Calculated properties

[r2SCAN meta-GGA] YAlB4 [Pbam, No. 55]: mean atomic volume = 10.2 Å³ per atom
[r2SCAN meta-GGA] KSbO2 [C2/c, No. 15]: NN Sb–O separation = 1.97 Å, NN K–O separation = 2.66 Å
[HSE06 hybrid DFT] LiFeGe2O6 [C2/c, No. 15]: largest unsigned sphere-projected magnetic moment among iron sites = 3.98 Bohr magnetons, largest unsigned sphere-projected magnetic moment among oxygen sites = 0.12 Bohr magnetons [experiment: LiFeGe2O6 (P21/c): ordered moment 4.48 μB (for Fe, at 1.5 K, by neutron diffraction)]
[r2SCAN+rVV10] Fm-3m Ac(110) on R-3c AlF3(10-14) (remark: this method failed a lab check: work of separation): work per unit area to separate the interface into two free surfaces = 0.82 J m-2
[TM] LuRbO2 [R-3m, No. 166]: computed direct band gap = 0.586 eV
[r2SCAN+U] BaCaVO(PO4)2 [P21/c, No. 14]: T_CW = 1.1 K
[r2SCAN meta-GGA] BiIrSe [P213, No. 198], (100) face, outermost layer BiSe, subsurface Ir: occupied surface-state energy relative to the VBM = 0.26 eV, bulk CBM minus lowest unoccupied surface-state energy = 0.17 eV, directionally averaged tensile surface stress = -0.1 N/m
[r2SCAN meta-GGA] NiZr2Te4 [P-1]: mean atomic volume = 29.7 Å³ per atom
[r2SCAN meta-GGA] Ta5W3 [P4/mmm, No. 123], zirconium atom occupying a tantalum lattice site (site 3 of 3), 1 out of 20: energy of substitution = 0.80 eV
[r2SCAN+rVV10] K4Y3MnS8 [R-3m, No. 166]: ΔH_f = -1.90 eV atom⁻¹
[HSE06 hybrid DFT] Cs6Na3Ir3O2Cl16 [P-1, No. 2], long dopant–dopant distance: minimum O–O separation = 5.145 Å
[r2SCAN with independent particles and G0W0's gap, at long wavelengths] MgZnO2 [I41/amd], gap: G0W0, wavelength: 589, thickness: 500: zero-frequency IPA refractive index n(0) = 1.84, Δn(ω→0) in the IPA = 0.023
[r2SCAN+rVV10] pyrargyrite Ag3SbS3 [R3c]: normalized first moment of the occupied S 3p projected density of states about the VBM = -3.76 eV
[r2SCAN meta-GGA] Hf2Rh3 [C2/m]: DOS at E_F with SOC = 0.35 per eV per atom, cohesive energy per atom with spin-orbit coupling (SOC) = 6.51 eV atom⁻¹
[DFT (PBEsol)] VSi2C3 [Cmc21, No. 36], using the MoSi2C3 cell parameters: net spin moment = 0.15 μB per atom
[r2SCAN+SOC] CoNi2 [C2/m, No. 12]: orbital magnetic moment of cobalt with spins along the b axis = 0.071 Bohr magnetons
[r2SCAN meta-GGA] Mg12RhZn6 [R-3, No. 148]: ω_p = 4.38 eV, RMS Fermi velocity = 6.68 ×10⁵ m/s, bulk resistivity × electron mean free path = 18.6 ×10⁻¹⁶ Ω m², minimum plasma frequency = 4.01 eV, maximum Drude plasma frequency = 5.04 eV, ρλ along the most favorable axis = 14.8 ×10⁻¹⁶ Ω m²
[r2SCAN+rVV10] CsCdAs [P4/nmm]: NN Cd–As separation = 2.80 Å, NN Cs–As separation = 3.60 Å
[r2SCAN+U] PbMo3O6(PO4)2 [P21/m, No. 11]: hull distance = 5 meV/atom, mass density = 4.86 g cm⁻³, formation enthalpy with spin-orbit coupling = -2.115 eV atom⁻¹
[r2SCAN meta-GGA] Fe12Ge3As2 [R32, No. 155]: Fe-3d N(E_F) per eV per Fe atom = 0.64, Ge-4s N(E_F) per eV per Ge atom = 0.045, Ge-4p N(E_F) per eV per Ge atom = 0.34, As-4s N(E_F) per eV per As atom = 0.034, As-4p N(E_F) per eV per As atom = 0.34
[r2SCAN meta-GGA] Ca2ScGaO [P4/mmm, No. 123]: ΔH_f = -1.51 eV atom⁻¹
[HSE06 hybrid DFT] Cu3NiTe4 [P-43m, No. 215]: mean atomic volume = 24.4 Å³ per atom
[r2SCAN meta-GGA] Ag2Mn2TaS6 [C2/m, No. 12]: net spin moment = 0.00 μB per atom
[r2SCAN shifted to the HSE06 gap] Rb2Li3F5 [Ibam, No. 72]: optical absorption edge at 1 μm⁻¹ (direct transitions only) = 7.80 eV, computed absorption onset energy minus bandgap = 0.21 eV, optical absorption edge at 10 μm⁻¹ (direct transitions only) = 9.02 eV, linear absorption coefficient (direct transitions, 589 nm) = 0.00 per μm, ideal solar conversion efficiency of a 0.5 micron thick PV cell without phonon-assisted absorption = 0.0 %